Ti₅Ge₃ in P6₃/mcm was studied in LDA, where its magnetic moment per atom equals 0.0 μ_B/atom. Within r²SCAN, MnPt₅Cu₂ in I4/mmm is found to have a magnetic moment per atom of 0.7 μ_B/atom. Within r²SCAN+rVV10, TlBS₂ in R3̄m is found to have a magnetic moment per atom of 0.0 μ_B/atom. SrEuNiWO6 in F-43m was studied in r²SCAN+U, where its magnetic moment per atom equals 0.0 μ_B/atom. NaGdZn₆V₁₆O₄₈ in C2 was studied in r²SCAN (remark: the magnetic order is undecided), where its magnetic moment per atom equals 0.1 μ_B/atom. Sr2YbIrO6 in P21/c was studied in r²SCAN, where its magnetic moment per atom equals 0.3 μ_B/atom. Within r²SCAN, Sc₃Mg₂ in R3̄m is found to have a magnetic moment per atom of 0.2 μ_B/atom. PbTiO₄ in Pca2₁ was studied in r²SCAN+rVV10, where its magnetic moment per atom equals 0.0 μ_B/atom. NiAs₂O₆ in P3̄1m was studied in r²SCAN+U, where its magnetic moment per atom equals 0.0 μ_B/atom. Tl₂PdSe₂ in Pbam was studied in r²SCAN+rVV10, where its magnetic moment per atom equals 0.0 μ_B/atom. Within r²SCAN, CoMnN₂ in R3m is found to have a magnetic moment per atom of 0.0 μ_B/atom. Within r²SCAN, Ca2AlAsO6 in P21/c is found to have a magnetic moment per atom of 0.0 μ_B/atom. Within r²SCAN, 211 MAX phase Nb₂AlC is found to have a magnetic moment per atom of 0.0 μ_B/atom. La11V4O26 in P-1 was studied in r²SCAN, where its magnetic moment per atom equals 0.0 μ_B/atom. Within r²SCAN, KAsP₂S₆ in P1 is found to have a magnetic moment per atom of 0.0 μ_B/atom. Mn₄FePtCo₄ in P4mm was studied in HISS, where its magnetic moment per atom equals 2.7 μ_B/atom. Within MVS, BaMoWO₆ in P3̄1c is found to have a magnetic moment per atom of 0.2 μ_B/atom. Fe₄Ni₂GeSi in P4̄m2 was studied in r²SCAN, where its magnetic moment per atom equals 1.4 μ_B/atom. Within r²SCAN, Mg₂HgTe₃ in Cmc2₁ is found to have a magnetic moment per atom of 0.0 μ_B/atom. Within r²SCAN, Ca₃Hg in Pnma is found to have a magnetic moment per atom of 0.0 μ_B/atom. In experiments on CoNi (alloy, Fm-3m), the saturation moment per atom is 1.235 μB (magnetic induction). Within LDA, CoNi in R-3m is found to have a magnetic moment per atom of 1.1 μ_B/atom. Within r²SCAN, BeAs2O6 in P42/mnm is found to have a magnetic moment per atom of 0.0 μ_B/atom. Within r²SCAN, CoPd₂Ag in P4/mmm is found to have a magnetic moment per atom of 0.0 μ_B/atom. Within r²SCAN, TiGe in Fm3̄m is found to have a magnetic moment per atom of 0.0 μ_B/atom.